First-principles data

Calculations on LaRe2B2 in Fddd with DFT (r2SCAN) yield a net magnetization of 0.00 μB per atom. Calculations on wurtzite AlN in P6₃mc (-3% uniaxial deformation along [11̄00]) with HSE06@PBE yield a calculated bandgap of 5.71 eV. Experiment gives unstrained AlN (wurtzite, P63mc) a band gap of 6.2 eV (300 K, direct). Calculations on Ti2Cr3Si in P63/mmc with DFT (r2SCAN) yield a bulk modulus B of 200 GPa. With DFT-PBEsol, we obtain for TiSiC2 in R3m (+1.6% uniaxial strain along [0001]) a hole eff. mass (directional harmonic avg.) of 1.395 m₀, an energy difference ΔE with respect to the unstrained lattice of 2.992 meV/atom and a stress along the uniaxial loading direction (positive for tension) of 5.197 GPa. Calculations on In₂HfCl₆ in P3̄m1 with r2SCAN+rVV10 yield a density ρ of 4.25 g/cc, an energy above the convex hull of competing phases of 8 meV/atom and a cohesive energy per atom of 3.91 eV atom⁻¹. Calculations on Zn3In2 in R-3m with DFT-PBEsol yield a mean density of states in a window of roughly ±0.2 eV centred on EF of 0.283 states/eV per atom, an unscreened plasma energy averaged over polarisation directions of 8.133 eV, a basal-plane Drude plasma energy ħω_p of 8.365 eV, an intraband plasma energy for polarisation parallel to the c axis of 7.647 eV, a ⟨ρλ⟩ (orientational average) of 9.918 10⁻¹⁶ Ω m² and a product of resistivity and electron mean free path in the ab plane of 9.634 10⁻¹⁶ Ω m². Calculations on breithauptite (NiSb) (+3% uniaxial deformation along [0001]) with SevenNet-l3i5 (machine-learned potential) yield a lowest optical phonon frequency at Γ (imaginary shown as negative) of 111.0 1/cm. With hybrid DFT (HSE06), we obtain for Ca₂TiO₄ in P2₁/c a calculated bandgap of 3.97 eV. Calculations on NaLi(O₂)₂ in C2 with DFT (r2SCAN) yield a transport spin polarization for the optimal current direction of 0.0 %, a maximal altermagnetic spin-splitting energy of 0.00 eV, an avg. altermagnetic splitting ΔE_avg of 0.000 eV and an E(lowest non-altermagnetic order) − E(lowest altermagnetic order) of -5.4 meV per magnetic atom. With r2SCAN+rVV10, we obtain for α-Mg₃Sb₂ a maximum eigenvalue of the hole effective-mass tensor of 1.08 m₀, a splitting between the top two valence bands at the VBM of 0.42 eV, a smallest splitting between the lowest and next conduction bands near the conduction band minimum of 0.97 eV, a minimum VB1–VB2 splitting over states near the VBM of 0.32 eV, an average effective mass of the heavier carrier of 0.29 m₀ and an electron vs. hole anisotropy contrast of 7.1. As measured, Mg3Sb2 (P-3m1) has a hole mass of 0.57 m_e (approximate). Calculations on Mg₂RhGa in F4̄3m with DFT (r2SCAN) yield a formation energy of -0.38 eV atom⁻¹. Calculations on Na4LiF5 in Imm2 with hybrid DFT (HSE06) yield a calculated minimum direct energy gap of 8.88 eV. Calculations on KAg₃Cl₄ in Pm3̄m with DFT-PBEsol yield a density ρ of 4.734 g/cc, a mean distance to the closest neighbouring atom of 2.807 Å, a unit-cell edge length a of 5.614 Å, an avg. distance from Ag to its 6 NNs of 2.807 Å and an avg. distance from K to its 6 NNs of 2.807 Å. Calculations on rocksalt ScN in Fm3̄m (at 6 GPa) with DFT-PBEsol yield a mean density of states in a window of roughly ±0.2 eV centred on EF of 0.034 states/eV per atom, a VRH shear modulus G of 177.7 GPa, a Young's modulus E in the Hill approximation of 427.0 GPa, a C11 of 485.1 GPa, a C12 of 115.0 GPa and a C44 of 173.0 GPa. With DFT-PBEsol, we obtain for AuGa₂Al₃ in Cmcm (wavelength: 300, thickness: 10) a minimum plasma energy over polarizations of 5.30 eV, a middle principal plasma frequency normalised by the highest of 0.99, a R(300 nm) of 81 %, a plasmonic FOM (−Re ε/Im ε) at 300 nm of 2.56, a lightness index L* of 91 and a CIELAB red–green component of 0.00. Calculations on RbFe₂F₆ in Imma with r2SCAN+U yield a density ρ of 3.67 g/cc and an energy above the convex hull of competing phases of 3 meV/atom. Calculations on Sn(NH₃)F₂ in Cm with HSE06+D3 yield a net magnetization of 0.00 μB per atom. Calculations on NaBa₂MnH₆ in Fm3̄m with DFT-PBE yield a density ρ of 4.56 g/cc, an energy above the convex hull of competing phases of 39 meV/atom and a cohesive energy per atom of 2.55 eV atom⁻¹. With DFT (r2SCAN), we obtain for Ag₂ZnI₄ in Pmn2₁ an atomic volume of 36.6 Å³/atom. Calculations on Sc2Au2O3Se3 in C2 (+1% uniaxial strain along [100]) with PET-OMAD-S+D3(BJ) (machine-learned potential) yield an energy difference ΔE with respect to the unstrained lattice of 0.828 meV/atom and a stress along the uniaxial loading direction (positive for tension) of 1.579 GPa. Calculations on spinel Li₂ZnCl₄ with DFT-PBE yield a net magnetization of 0.00 μB per atom. Calculations on KNO₃ in R3m with GW (G0W0@PBE) yield a calculated minimum direct energy gap of 7.161 eV. With PET-OMAD-S (machine-learned potential), we obtain for Cs₂PdF₆ in Fm3̄m (uniaxial strain ∥ [111]: +2%, transverse dimensions constant) an energy difference ΔE with respect to the unstrained lattice of 0.621 meV/atom and a stress along the uniaxial loading direction (positive for tension) of 0.471 GPa. Calculations on SrAl₂Te₄ in I422 with r2SCAN+rVV10 yield a density ρ of 4.68 g/cc, an energy above the convex hull of competing phases of 14 meV/atom and a cohesive energy per atom of 3.76 eV atom⁻¹. Calculations on Ti2CN in C2/m with DFT (r2SCAN) yield a calculated bandgap of 0.00 eV. Calculations on HfZrC2 in P4/mmm (1 + 1 superlattice) with CHGNet 0.3.0 (machine-learned potential) yield an atomic volume of 12.9 Å³/atom. Calculations on TiBr2 in Fm-3m with HSE06+D3(BJ) yield a net magnetization of 0.67 μB per atom. With DFT-PBE, we obtain for Sb in I4/mcm a density ρ of 6.93 g/cc, an energy above the convex hull of competing phases of 149 meV/atom, a cohesive energy per atom of 2.55 eV atom⁻¹ and a density of states at the Fermi energy of 0.48 per eV per atom. Experimentally, Sb (hexagonal, R-3m) has a density of 6.684 g/cm³ (298 K). Experimentally, Sb (rhombohedral, R-3m) has a cohesive energy of 262.3 kJ/mol (atomisation enthalpy at 298 K). Calculations on Rh₂O₃ in Ia3̄ with DFT (r2SCAN) yield a formation energy of -0.76 eV atom⁻¹. In experiments on Rh2O3 (phase not stated), the formation enthalpy is -383 kJ/mol (298 K). Calculations on Ge7Sn in R3 with SevenNet-l3i5 (machine-learned potential) yield a formation energy of 0.10 eV atom⁻¹. With DFT (r2SCAN), we obtain for Ni₂MnSi in I4/mmm a maximum magnetic moment on an individual atom of 3.54 μ_B, a magnetization of 1.18 T, a magnitude of the spin polarization at the Fermi level of 34 % and an energy change from FM to the most stable non-FM ordering of 24 meV per magnetic atom. Calculations on fluorite-type CoSi2 in Fm-3m (+1% uniaxial strain along [110]) with PET-MAD-S 1.6 (machine-learned potential) yield an atomic volume of 12.5 Å³/atom. Experimentally, unstrained CoSi2 (Fm-3m) has a volume of 12.87 Å³/atom (diffraction).